Simulation summary

When indium(III) telluride (Imm2, no. 44) is calculated with r²SCAN with spin-orbit coupling, the α_R (VBM, r2SCAN) is 0.42 eV Å and the valley splitting at the valence band maximum (r2SCAN) is 0.000 meV. We ran GGA-PBE on Hf3KNO5 (Pmc21, no. 26) and found that its mass per unit volume is 8.58 g/cm^3, its energy relative to competing phases is 107 meV per atom and its E_coh is 6.87 eV per atom. When Na5O6Os (C2/m, no. 12) is calculated with r²SCAN, the mass per unit volume is 4.70 g/cm^3, the energy relative to competing phases is -115 meV per atom, the E_coh is 4.16 eV per atom and the total DOS at the Fermi energy is 0.14 per eV per atom. We ran HSE on sulphur trioxide (P31, no. 144) and found that its calculated electronic band gap is 7.26 eV. We ran GGA-PBEsol on AlC2Ta (R-3m, no. 166) and found that its ρ × λ (directional average) is 16.05 10⁻¹⁶ Ω m², its ρλ perpendicular to the c-axis is 15.28 10⁻¹⁶ Ω m², its c-axis resistivity scaling figure of merit (ρ_0λ) is 17.83 10⁻¹⁶ Ω m², its isotropic Poisson ratio (VRH) is 0.260, its longitudinal sound velocity v_l (polycrystalline) is 7.024 km/s and its polycrystalline transverse sound velocity is 4.002 km/s. We ran GGA-PBEsol on ordered KBr0.25Cl0.75 (Pm-3m, no. 221) and found that its longitudinal sound velocity v_l (polycrystalline) is 3.669 km/s, its polycrystalline transverse sound velocity is 2.049 km/s and its Debye temperature Θ_D from the average sound velocity is 214.4 K. As measured, HfMo2 (phase not stated) has a density of 11.5 g/cm³ (approximate). We ran r²SCAN on C15 HfMo2 and found that its mass per unit volume is 11.43 g/cm^3, its energy relative to competing phases is -117 meV per atom, its E_coh is 6.04 eV per atom and its total DOS at the Fermi energy is 0.47 per eV per atom. We ran r²SCAN on NaCl-type scandium monosulfide and found that its elastic shear modulus is 58.9 GPa and its modulus of elasticity is 149 GPa. We ran r²SCAN on TbCuTe2 (P3m1) and found that its cell volume per atom is 28.2 Å³/atom. When TiTaN2 (P-3m1) is calculated with MACE-MPA-0 (machine-learned potential), the lowest zone-centre optic mode frequency (negative when imaginary) is 138.7 cm-1. When LiCuO2 (C2/m) is calculated with the RPA on formation and cohesion (on PBE's orbitals), the formation energy from exact exchange plus RPA correlation (EXX+RPA) is -1.20 eV per atom and the RPA cohesive energy is 3.59 eV per atom. Experimentally, CdS (P63mc) has a volume of 25.12 Å³/atom (diffraction). When wurtzite CdS (P63mc) is calculated with GGA-PBEsol, the cell volume per atom is 24.6 Å³/atom. We ran r²SCAN on Cu2LaNi2Th (Imm2, no. 44) and found that its magnetic moment is 0.00 Bohr magnetons per atom. Measurements on ScP (Fm-3m) find a = 5.312 Å (NaCl type) and a density of 3.28 g/cm³ (X-ray). When rock-salt ScP (Fm-3m) is calculated with GGA-PBEsol, the lattice parameter a is 5.247 Å, the mass per unit volume is 3.492 g/cm^3, the average nearest-neighbour interatomic distance is 2.623 Å and the mean interatomic distance between phosphorus and its 6 nearest neighbouring atoms is 2.623 Å. When Hg2Ra3 (P4/mbm, no. 127) is calculated with r²SCAN, the magnetic moment is 0.00 Bohr magnetons per atom. When Al2GeI2 (I-4m2) is calculated with r²SCAN+rVV10, the heat of formation is -0.38 eV per atom. When ordered BiBr1.5Cl1.5 (P-3, no. 147) is calculated with G₀W₀@r²SCAN, the calculated difference between the direct and fundamental G0W0 band gaps without excitonic effects is 0.03 eV. When D022 tantalum trialuminide (I4/mmm, no. 139) (-1.2% biaxial strain in the (110) plane) is calculated with EAM (force field), the lowest zone-centre optic mode frequency (negative when imaginary) is 115.2 cm-1. When TiNi3 (P63/mmc) is calculated with r²SCAN, the elastic shear modulus is 94 GPa and the modulus of elasticity is 246 GPa. We ran r²SCAN+U fit to orders, mean field on rhombohedral lanthanum nickel manganite (R-3, no. 148) (transition: Curie) and found that its T_C^MFA (total-energy mapping) is 381 K. When LiO4PV (P4122, no. 91) is calculated with r²SCAN, the cell volume per atom is 9.2 Å³/atom. We ran r²SCAN on CuGeHf (Pnma, no. 62) and found that its mass per unit volume is 11.10 g/cm^3, its energy relative to competing phases is 16 meV per atom, its E_coh is 5.25 eV per atom and its total DOS at the Fermi energy is 0.40 per eV per atom. We ran GGA-PBE on BeCuSi2Y (I-4m2, no. 119) and found that its mass per unit volume is 4.75 g/cm^3, its E_coh is 4.60 eV per atom and its total DOS at the Fermi energy is 0.25 per eV per atom. When L12 LaPd3 (Pm-3m) (-3.6% biaxial strain in the (001) plane) is calculated with PET-OMAD-S (machine-learned potential) (remark: without LO-TO splitting), the highest optical phonon frequency at Γ is 199 cm-1.